First-principles data

When HfK₃S₆Y₂ [C2/m] is calculated with r2SCAN meta-GGA, the Y-4d N(E_F) per eV per Y atom is 0.82, the Hf-5d N(E_F) per eV per Hf atom is 1.50 and the S-3p N(E_F) per eV per S atom is 0.078.
We ran HSE06 with spin–orbit coupling on Cu2BeSiTe4 [I-42m] and found that its S (undoped, 300 K) is -118 μV/K, its S (undoped, 600 K) is -97 μV/K and its S (undoped, 900 K) is -49 μV/K.
When potassium trifluorozincate [Pm3̄m] (lattice fixed to that of KPdF₃) is calculated with HSE06 hybrid DFT, the theoretical minimum direct energy gap is 6.909 eV.
We ran r2SCAN meta-GGA on Au₃Ba₄In [Pmm2] and found that its unscreened plasma energy of the conduction electrons is 2.91 eV, its lowest bare plasma energy over all polarisations is 1.58 eV, its lowest volume plasmon energy E_p is 7.26 eV, its localized surface plasmon resonance quality factor −ε_1/ε_2 at 633 nm is 0.56, its solar absorptivity of the opaque material is 45 % and its visible light transmittance of a 10 nm film is 53 %.
We ran HSE06 hybrid DFT on Ba₂O₁₅P₅Rb [Pc] (structure from r2SCAN relaxation) and found that its theoretical minimum direct energy gap is 7.18 eV.
When BiCs₂LaS₄ [P2/m] is calculated with DFT (PBEsol), the softest optical mode frequency at q = 0 (negative if unstable) is 32.15 cm⁻¹, the average ε_∞ is 6.180 and the direction-averaged n(0) is 2.486.
When zinc blende germanium carbide [F4̄3m] is calculated with HSE06 hybrid DFT, the theoretical energy gap is 2.4 eV.
We ran r2SCAN with spin–orbit coupling on holes in In₂S₅Zn₂ [R3m] (remark: The undoped crystal's own electrons and holes change the coefficient by 10 μV/K or more up to 10¹⁹ per cm³ at 600 K and up to 10¹⁹ at 900 K, and the second set's often at heavier doping and lower temperature too. Those values, of which some even have their sign reversed, hang on the gap, and on giving electrons and holes the same relaxation time. r2SCAN usually makes a gap too narrow. HSE06 gives these bands a gap of 0.85 eV) and found that its 300 K Seebeck coefficient when doped to 1e+18 carriers per cubic centimeter is 544 μV/K, its 300 K Seebeck coefficient when doped to 1e+19 carriers per cubic centimeter is 348 μV/K, its 300 K Seebeck coefficient when doped to 1e+20 carriers per cubic centimeter is 159 μV/K and its 300 K Seebeck coefficient when doped to 1e+21 carriers per cubic centimeter is 20 μV/K.
We ran r2SCAN meta-GGA on SrWMnP2 [I-4m2] and found that its electric field gradient V_zz at Mn is 6.03 ×10²¹ V/m², its Mn quadrupolar asymmetry parameter η_Q is 0.00, its Mn quadrupolar coupling magnitude is 48.1 MHz, its maximum manganese nuclear quadrupole resonance (NQR) frequency is 14.4 MHz, its electric field gradient V_zz at P is 1.54 ×10²¹ V/m² and its P quadrupolar asymmetry parameter η_Q is 0.32.
When Ti6VO12 [P1] is calculated with r2SCAN+U, the mass density is 4.54 g/cc and the energy relative to the most stable decomposition products is 35 meV/atom.
In the lab, SrPbO3 (Pnma) shows a band gap of 1.76 eV (optical). We ran r2SCAN0 on orthorhombic strontium plumbate and found that its theoretical energy gap is 2.3 eV.
We ran r2SCAN meta-GGA on Sc3MoRu4 [R-3m] and found that its reflectivity at 450 nm is 57 %, its reflectivity at 550 nm is 59 %, its reflectivity at 633 nm is 60 % and its reflectivity at 650 nm is 60 %.